Calculated properties

| compound | space group | case | theory | remark | volume [Å3/atom] | observed |
|---|---|---|---|---|---|---|
| BiMgSbSn | R3m | - | DFT (PBEsol) | - | 35.5 | - |
| N4O8Zr7 | P-1 | - | DFT (r2SCAN) | - | 12.3 | - |
| GaIn6Mg5 | Immm | - | DFT (PBEsol) | - | 22.3 | - |
| C6HI2N3O6 | C2 | - | HSE06+D3 | - | 15.7 | - |
| Ca3GeHf2 | Pc | - | DFT (r2SCAN) | - | 30.9 | - |
| Au4Sr3Zn2 | C2/m | - | DFT (r2SCAN) | - | 24.5 | - |
| magnesium nitride | R-3c | - | DFT-LDA | - | 11.6 | - |
| Zr2VAl3 | R-3m | - | HSE12s | doubtful | 18.0 | - |
| Nb2Pd | Fmmm | under biaxial strain of +1% in the (100) plane | rev-vdW-DF2 | - | 16.9 | - |
| Bi2CaO4 | C2/m | - | DFT-LDA | - | 15.7 | - |
| B2 MnPd | Pm-3m | under biaxial strain of +2.4% in the (001) plane | DFT-LDA | not the ground state | 14.0 | unstrained MnPd (Pm-3m): volume = 15.63 Å³/atom (diffraction) |
| CaH8Li2Ni | P-3m1 | - | DFT (r2SCAN) | - | 8.4 | - |
| CaPtSiGe2 | I4mm | -1.2% biaxial strain in the (110) plane | PET-OMat-S (machine-learned potential) | - | 19.3 | - |
| BeCdGeOS3 | P1 | under biaxial strain of +1% in the (010) plane | DFT (r2SCAN) | - | 19.0 | - |
| NNbO2Sr | I4cm | -1% uniaxial deformation along [110] | r²SCAN+rVV10 | - | 13.2 | - |
| Mg2PbSb4Si | I-4 | under biaxial strain of +1.6% in the (001) plane | PET-MAD-S 1.6+D3(BJ) (machine-learned potential) | - | 33.0 | - |